Calculated properties

r2SCAN meta-GGA gives CoPd₃ [P6₃/mmc, #194] a density of states at the Fermi level of 1.05 per eV per atom.

r2SCAN meta-GGA predicts that Mg₅CdO₆ [P-3m1, #164] has a crystal density of 4.60 g/cm³, a ΔE vs. competing phases of 34 meV per atom and an atomization energy per atom of 4.88 eV/atom.

PBEsol+SOC predicts that Ba₄NiSbO₈ [P2/m, #10] has a maximum local spin moment of 0.803 Bohr magnetons and a maximum absolute site-resolved orbital moment m_orb of 0.063 Bohr magnetons.

HSE06 + spin-orbit coupling gives IrSiTe [P21/c] an intrinsic Seebeck coefficient at 900 K with DOS scattering of 593 μV/K.

r2SCAN meta-GGA predicts that the (10-14) surface of Sc2SbAs [R-3m] has a surface formation energy of 0.65 J/m².

r2SCAN+rVV10 shifted to the HSE06 gap gives CsH₄I₃ [C2/m, #12] a calculated absorption onset relative to the band gap of 0.18 eV, an optical absorption edge at 10 μm⁻¹ (direct transitions only) of 2.59 eV, an α at 589 nm (direct transitions only) of 0.00 per μm and an ideal solar conversion efficiency of a 0.5 micron thick PV cell without phonon-assisted absorption of 10.0 %.

HSE06 hybrid DFT gives a F-on-Se substitution (FSe) in MoSeS (molybdenum sulfide selenide) [P-3m1, #164] a donor level (0/1+) above E_v of 0.29 eV and a donor level (0/1+) below E_c of 1.00 eV.

r2SCAN+U shifted to the HSE06 gap gives InTiVF₆ [C2/c, #15] a n(0) of 1.61, a high-frequency dielectric constant of 2.60, a refractive index at 589 nm of 1.65, a long-wavelength birefringence of 0.028, a birefringence Δn at 589 nm of 0.046 and an Abbe no. of 16.

r2SCAN+DMFT at 600 K predicts that CoN (cobalt mononitride) [F-43m, #216] has a relative change in ρ at one-tenth of the assumed scattering rate of 80 %.

r2SCAN meta-GGA gives Cu₅Au [Cmmm, #65] a ratio of absorption cross-section to particle volume for a small sphere suspended in water at wavelengths of 400 to 700 nm of 28 μm²/μm³ and a ratio of absorption cross-section to particle volume for a small sphere suspended in water at wavelengths of 700 to 1350 nm of 1.5 μm²/μm³.

r2SCAN meta-GGA predicts that CaH₂P₂O₇ (calcium acid pyrophosphate) [C2/c, #15] (600 K) has a size of cubic forces relative to harmonic forces in per cent for classical thermal motion of 19.

r2SCAN + spin-orbit coupling gives C₁₂H₁₆Br₂O₂ [P-1, #2] a valence-band spin splitting of 0.00 meV, a valence-band spin-splitting strength α_v of 0.00 eV Å, an energy separation of the spin-split conduction bands of 0.00 meV and a linear spin-splitting coefficient of the conduction band of 0.00 eV Å.

MS0 gives In₂Al₄AsPSb₄ [Cm, #8] (remark: doubtful: the gap is so narrow that the bands may be inverted) a harmonic average of the effective mass of holes over crystal directions of 0.145 m_e.

r2SCAN meta-GGA gives MgZr₂Zn [Cm, #8] a resistivity × MFP, worst axis of 18.1 ×10⁻¹⁶ Ω m².

r2SCAN+rVV10 predicts that tetragonal MoO₂ (100) on a perovskite YScO₃ (110) substrate has a minimum distance across the interface d_min of 1.94 Å and a potential step due to the interface dipole of 1.80 eV.

r2SCAN+rVV10 gives PtS₂ (platinum disulfide) [R-3m, #166] (300 K) a median group velocity of heat-carrying phonons along the direction of highest thermal conductivity of 2.8 km s⁻¹ and a κ-weighted median phonon lifetime for transport along the most conductive direction of 76 ps.

r2SCAN+rVV10 predicts that CdIn₄I₆ [P4/mnc, #128] has a formation enthalpy of -0.57 eV/atom.

r2SCAN meta-GGA predicts that PtCu₃Zn [C2/m, #12] has a ⟨V_Bader⟩(Pt) of 18.4 Å3, a ⟨V_Bader⟩(Cu) of 11.3 Å3 and a ⟨V_Bader⟩(Zn) of 11.1 Å3.

r2SCAN meta-GGA predicts that HfFeCo₄ [F-43m, #216] has a V/N of 12.6 A^3/atom.

r2SCAN meta-GGA gives L12 Ni₃Sn a shear modulus μ of 86.3 GPa, a modulus of elasticity in tension of 224 GPa, a lateral contraction ratio ν of 0.30, a crystal density of 9.76 g/cm³, a bulk modulus (K) of 187 GPa and an elastic anisotropy index Aᵁ of 0.47.

r2SCAN meta-GGA gives Ni₂Au₂In [Imma, #74] a mean Bader effective charge Q_B of Ni of 0.08 e, a mean Bader effective charge Q_B of Au of -0.44 e and a mean Bader effective charge Q_B of In of 0.72 e.

Experimentally, TmTe (Fm-3m) has a C44 of 18.6 GPa. DFT (PBEsol) gives rock-salt thulium monotelluride (explicit 4f valence electrons) an elastic stiffness c33 of 126 GPa, an elastic stiffness c44 of 20.2 GPa and an elastic stiffness c66 of 20.2 GPa.

r2SCAN meta-GGA gives Dy₂O₂(SO₄) (dysprosium oxysulfate) [C2/c, #15] a single-crystal elastic constant C46 of -1.4 GPa.

r2SCAN meta-GGA predicts that amorphous La17Ta13Bi12Te58 oxide (remark: a learned potential made the glass) has a dielectric constant κ (static) of 20.478.

r2SCAN+rVV10 predicts that C₄H₁₂BKO₁₂Sr [P1, #1] has a B_0 of 41 GPa.

r2SCAN meta-GGA gives MgCo₆Ga₆ [Immm, #71] a formation enthalpy of -0.16 eV/atom.

r2SCAN meta-GGA predicts that La3Mg [C2/m] has a resistivity × MFP, worst axis of 26.1 ×10⁻¹⁶ Ω m².

r2SCAN meta-GGA predicts that HfSe [P63/mmc] has a plasma frequency of 3.56 eV, a Fermi velocity v_F (rms) of 5.84 ×10⁵ m/s, a λ × ρ_0 of 25.7 ×10⁻¹⁶ Ω m², a lowest free-carrier plasma energy of 3.53 eV, a maximum plasma frequency of 3.61 eV and an electrical resistivity times electron mean free path (ρ·λ) for transport along the best axis of 24.3 ×10⁻¹⁶ Ω m².

HSE06 hybrid DFT gives Ca on B's site in h-BN [P63/mmc] a donor level (0/1+) above E_v of 1.35 eV, a donor level (0/1+) below E_c of 4.17 eV, an acceptor level (1-/0) above E_v of 2.32 eV and an acceptor level (1-/0) below E_c of 3.20 eV.

Experiment gives bulk BaY2NiO5 (Immm) a band gap of 2.3 eV (photoemission and inverse photoemission). r2SCAN meta-GGA predicts that BaY₂NiO₅(100) [Immm, #71] (film 7.5 angstroms in thickness) (remark: not the ground state; doubtful: two programs disagree under PBEsol) has a calculated band gap E_g of 1.86 eV.

r2SCAN meta-GGA predicts that Zr₃NbC₄ [Cmmm, #65] has a formation enthalpy of -0.99 eV/atom.

r2SCAN with HSE06 band edges gives a Cr-on-Mg substitution (CrMg) in Ba₂MgB₆O₁₂ [R-3, #148] (remark: further charges may be stable) a zero-phonon line for hole capture in charge state 0 of 4.82 eV, a Franck-Condon shift d_FC for capture of a hole by a center of charge 0 of 1.90 eV, a ⟨ħω⟩ (h⁺ capture, initial q = 0) of 69 meV, a Huang–Rhys factor (lower bound) for hole capture in the 0 charge state of 27.3 and a PL peak position for radiative hole capture by the 0 charge state of 2.92 eV.